| crystal | space group | system | functional | calculated smallest direct gap [eV] | experimental value |
|---|---|---|---|---|---|
| Sr3Ca5Ni2S12 | R32 | -0.8% biaxial strain in the (11-20) plane | WC | 0.327 | - |
| ordered GaP₀.₅As₀.₅ | Pmc2₁, no. 26 | - | B3PW91 | 2.141 | GaP0.5As0.5 (alloy, F-43m): smallest direct gap = 2.04 eV (polycrystal, 1e+17 carriers per cm³, 300 K, electroreflectance) |
| MgGeN2 | P3m1 | - | HSE06 hybrid DFT | 1.468 | MgGeN2 (Pna21): band gap = 4.28 eV (film, optical transmittance) |
| K₂SnF₆ (potassium hexafluorostannate) | Fm-3m, no. 225 | - | r2SCAN meta-GGA | 6.479 | - |